pyrophanite (MnTiO3) (R-3): theory against experiment

Bulk modulus. Calculations give 147.6 GPa with SevenNet-0 (machine-learned potential), 178 GPa with r2SCAN, 176 GPa with r2SCAN+U, 158.7 GPa with PBE, 178 GPa with HSE06 and 181 GPa with r2SCAN+U+rVV10. Experiment gives 170 GPa.

Formation energy. Calculations give -2.769 eV/atom with PBE0, -2.591 eV/atom with optB86b-vdW, -2.453 eV/atom with PBEsol, -2.29 eV/atom with revPBE, -2.608 eV/atom with LDA, -2.406 eV/atom with PBE, -2.877 eV/atom with r2SCAN+rVV10, -2.84 eV/atom with r2SCAN+U, -2.496 eV/atom with BEEF-vdW, -2.75 eV/atom with HSE06, -2.542 eV/atom with BLYP, -2.827 eV/atom with r2SCAN, -2.956 eV/atom with PBE+U and -2.845 eV/atom with r2SCAN+U+rVV10. In the lab it is -1355.6 kJ/mol, or -2.81 eV/atom (formation enthalpy, 298 K), -1358 kJ/mol, or -2.815 eV/atom (formation enthalpy, trigonal, 298 K), -1350.7 kJ/mol, or -2.7998 eV/atom (formation enthalpy, pyrophanite, 298 K) and -1359 kJ/mol, or -2.817 eV/atom (formation enthalpy, 298 K, Kubaschewski's thermochemical tables).

Heat capacity at 300 K. Calculations give 97.5 J/(K mol MnTiO3) with r2SCAN+U, 97.5 J/(K mol MnTiO3) with r2SCAN+U, quasi-harmonic to first order, at constant pressure, with the electrons' part, if any and 98 J/(K mol MnTiO3) with r2SCAN, quasi-harmonic to first order, at constant pressure, with the electrons' part, if any. In the lab it is 99.85 J/(mol K) (heat capacity, 298.15 K, evaluated compilation) and 99.82 J/(mol K) (heat capacity, 298 K).